Computed values

Calculations on Bi$_{2}$Po$_{2}$Te (R-3m) with r²SCAN+rVV10 yield a volume per atom of 36.1 Å3/atom.
With r2SCAN, we obtain for LaSH (P-6m2) (at 12 gigapascals) a volume per atom of 16.4 Å3/atom.
With r2SCAN, we obtain for La$_{2}$ScIr$_{4}$Si$_{3}$ (P-4m2) a volume per atom of 18.4 Å3/atom.
Calculations on Hf$_{3}$S$_{5}$Te (R3) with HSE06+D3 yield a volume per atom of 24.5 Å3/atom.
Calculations on In$_{3}$BNP$_{3}$ (Cm) with r2SCAN yield a volume per atom of 18.8 Å3/atom.
Calculations on CaLa$_{4}$Zn$_{5}$ (P4/mmm) with PBEsol yield a volume per atom of 24.9 Å3/atom.
With r2SCAN, we obtain for Sc$_{6}$CrTe$_{2}$ (P-62m) a volume per atom of 22.7 Å3/atom.
Calculations on Pb6STe4Se (Cm) with r2SCAN (remark: doubtful: the cells may differ in a second way, such as a distortion that only some of them made, so their differences needn't come from the stated change) yield a volume per atom of 32.5 Å3/atom.
Calculations on TiRu7O16 (Immm) with r2SCAN yield a volume per atom of 10.5 Å3/atom.
With PET-OMAD-S (machine-learned potential), we obtain for Zr$_{2}$S (P6$_{3}$/mmc) (under uniaxial strain of +0.75% in the [0001] direction) a volume per atom of 19.7 Å3/atom.
With r2SCAN, we obtain for Al$_{2}$GeO$_{5}$ (C2/c) a volume per atom of 9.0 Å3/atom.
Calculations on Sc$_{2}$SnAs (R-3m) with HSE06 yield a volume per atom of 22.6 Å3/atom.
Calculations on Ta$_{2}$Ni (I4/mmm) with r2SCAN yield a volume per atom of 15.5 Å3/atom. In the lab, Ta2Ni (I4/mcm) shows a volume of 15.55 Å³/atom (diffraction).
With r2SCAN, we obtain for YPdSi (Imm2) a volume per atom of 18.8 Å3/atom.
With SOGGA, we obtain for MnGa (P213) (at 5 GPa) a volume per atom of 12.4 Å3/atom.
With r²SCAN+rVV10, we obtain for cesium selenide (Cs$_{2}$Se) (Fdd2) a volume per atom of 46.0 Å3/atom.
Calculations on CrTa3S6 (P6322) with r2SCAN yield a volume per atom of 17.6 Å3/atom.
With r²SCAN+rVV10, we obtain for TaNi$_{2}$TeSe (Pnma) a volume per atom of 18.5 Å3/atom.
With r2SCAN, we obtain for SrCaF4 (P4/mmm) (3 + 3 superlattice) a volume per atom of 14.8 Å3/atom.
With SCAN+rVV10, we obtain for Ga$_{2}$TeSe$_{4}$ (I4/m) (under uniaxial strain of +1% in the [001] direction) a volume per atom of 25.9 Å3/atom.
Calculations on Pb$_{3}$HgSe$_{4}$ (P4/mmm) with MS-B86bl yield a volume per atom of 28.2 Å3/atom.
Calculations on ZrRuAl (Cmcm) with r2SCAN yield a volume per atom of 17.1 Å3/atom.
Calculations on chalcopyrite lithium gallium selenide with LDA yield a volume per atom of 22.4 Å3/atom. Measurements on LiGaSe2 (Pna21) find a volume of 22.98 Å³/atom (diffraction).
Calculations on Si3Ge7 (I-4m2) with GFN1-xTB (tight binding) yield a volume per atom of 23.5 Å3/atom.
With PBEsol, we obtain for CoCu$_{6}$Al (P4/mmm) a volume per atom of 11.5 Å3/atom.
With SOGGA, we obtain for Y$_{2}$InS (R-3m) a volume per atom of 23.9 Å3/atom.
With r2SCAN, we obtain for Ca2RhCuGa (Imm2) a volume per atom of 20.5 Å3/atom.
Calculations on KInVCl$_{6}$ (P-31c) with r²SCAN+U+rVV10 yield a volume per atom of 27.4 Å3/atom.
With r2SCAN, we obtain for Ba$_{3}$Bi$_{2}$RuO$_{9}$ (P-1) a volume per atom of 15.7 Å3/atom.
Calculations on MoCo2 (Cmcm) (at 20 GPa) with HISS+SOC yield a volume per atom of 10.8 Å3/atom.
With PET-MAD-S 1.6 (machine-learned potential), we obtain for Cd$_{4}$ZnSTe$_{2}$Se$_{2}$ (C2) a volume per atom of 29.2 Å3/atom.
With r2SCAN, we obtain for Na$_{4}$O(CO$_{3}$) (P1) a volume per atom of 14.1 Å3/atom.